DFT results

| crystal | symmetry | case | theory | remark | result | experiment |
|---|---|---|---|---|---|---|
| orthorhombic H₅NCl₂ | Imm2 | at 4 GPa | DD-r²SCANH | - | calculated minimum direct energy gap 9.409 eV | - |
| monoclinic scandium niobate | C2/m | (001) in-plane biaxial strain of +0.8% | r2SCAN | - | calculated minimum direct energy gap 4.193 eV | unstrained ScNbO4 (monoclinic wolframite-type, P2/c): band gap = 4.8 eV (powder, UV-vis diffuse reflectance) |
| Ag2GeTe2Se | Cmc21 | on the lattice of Ag2GeTe2S | PBEsol | doubtful: the gap is so narrow that the bands may be crossed or inverted | calculated minimum direct energy gap 0.189 eV | - |
| orthorhombic Sr₂HgAsSb | Cmc2₁ | (001) in-plane biaxial strain of +0.5% | HSE06 | - | calculated minimum direct energy gap 0.456 eV; strain energy E_s 0.366 meV atom⁻¹; average in-plane stress (tensile positive) 0.417 GPa | - |
| palmierite-type Ba₃Nb₂O₈ | - | (10-10) in-plane biaxial strain of -1% | MS1 | - | calculated minimum direct energy gap 5.400 eV | - |
| monoclinic C₃ClN | P2₁/m | at 1.5 GPa | HSE06+D3 | - | calculated minimum direct energy gap 4.924 eV | - |
| monoclinic MgZnPbSnS₄ | P2/m | uniaxial [010] strain of +2.4%, laterally clamped | SCAN0 | - | calculated minimum direct energy gap 1.511 eV | - |
| monoclinic InAlTeS₂ | Cm | - | HSE12s | - | calculated minimum direct energy gap 1.158 eV; hole effective mass (harmonic mean over directions) 0.508 m0 | - |